calcium metagermanate wollastonite; DFT-r2SCAN; mean atomic volume: 14.5 Å³ per atom; vs experiment: volume 14.31 Å³/atom (diffraction)
ZnHfTeO6 (P-31c); DFT-r2SCAN; mean atomic volume: 11.8 Å³ per atom
Cr2B (I4/mcm), +2% biaxial strain in the (001) plane; DFT-PBEsol; mean atomic volume: 9.3 Å³ per atom; vs experiment: unstrained Cr2B (I4/mcm): volume 9.67 Å³/atom (diffraction)
MoCu4Ni3 (Pmm2); vdW-DF2; mean atomic volume: 13.2 Å³ per atom
jeppeite (potassium hexatitanate); HSE06+D3; mean atomic volume: 12.3 Å³ per atom; vs experiment: volume 12.73 Å³/atom (diffraction)
CoNi8Cu6 (#164); DFT-r2SCAN; mean atomic volume: 10.9 Å³ per atom
chlorothionite (K2Cu(SO4)Cl2); r2SCAN+U; mean atomic volume: 19.2 Å³ per atom; vs experiment: volume 19.14 Å³/atom (diffraction)
Nb3MoO6 (P1); r2SCAN+U; mean atomic volume: 11.6 Å³ per atom
Ca$_{0.631}$Ba$_{0.369}$O (Fm$\bar{3}$m), randomly mixed alloy; DFT-r2SCAN; mean atomic volume: 16.6 Å³ per atom
GdSn23O47F (#38); DFT-r2SCAN; mean atomic volume: 12.2 Å³ per atom
La8GaBi5 (#82); r2SCAN+rVV10; mean atomic volume: 33.5 Å³ per atom
RhCo3Ni2Ga6 (#139), +1.5% biaxial strain in the (110) plane; DFT-PBEsol; mean atomic volume: 12.1 Å³ per atom
KScO2 (#160); DFT-PBEsol; mean atomic volume: 13.6 Å³ per atom
Fe4CoPt3B4 (Amm2); DFT-r2SCAN; mean atomic volume: 10.5 Å³ per atom
Hf4Ta2ReC3N2 (P63/mmc); DFT-r2SCAN; mean atomic volume: 12.7 Å³ per atom
ZrV2Mo3 (P2/m); SevenNet-0 (machine-learned potential); mean atomic volume: 16.1 Å³ per atom
Ca2Cu15Al2 (#166); DFT-r2SCAN; mean atomic volume: 13.9 Å³ per atom
NH4VBr3 (#173); r2SCAN+U+rVV10; mean atomic volume: 16.6 Å³ per atom
Sc5CoNi4 (#123); DFT-r2SCAN; mean atomic volume: 15.6 Å³ per atom
Ni5Ir3 (P4/mmm); DFT-r2SCAN; mean atomic volume: 12.1 Å³ per atom
Cu5ZnAl2 (#141); DFT-r2SCAN; mean atomic volume: 12.3 Å³ per atom
La2PdIrIn4 (Amm2); HSE12+SOC; mean atomic volume: 23.4 Å³ per atom
Re2PCl13 (P21/m); r2SCAN+rVV10; mean atomic volume: 25.7 Å³ per atom
La5CuGeS4 (#160); DFT-r2SCAN; mean atomic volume: 24.7 Å³ per atom
W3Cr (#65); r2SCAN+rVV10; mean atomic volume: 14.8 Å³ per atom
C16H12N8Se2 (P-1); HSE06+D3; mean atomic volume: 10.9 Å³ per atom
Pb7C2 (C2/m); DFT-r2SCAN; mean atomic volume: 27.0 Å³ per atom
Nb4VCrC2N4 (#8), -3% biaxial strain in the (100) plane; DFT-r2SCAN; mean atomic volume: 9.8 Å³ per atom
SiGe (P-4m2); optPBE-vdW; mean atomic volume: 22.1 Å³ per atom
FrLaTe4 (#125); r2SCAN+rVV10; mean atomic volume: 40.0 Å³ per atom
Ca2Ni15Zn2 (#166); DFT-r2SCAN; mean atomic volume: 12.6 Å³ per atom
Al5GaP5As (#25); DFT-r2SCAN; mean atomic volume: 20.9 Å³ per atom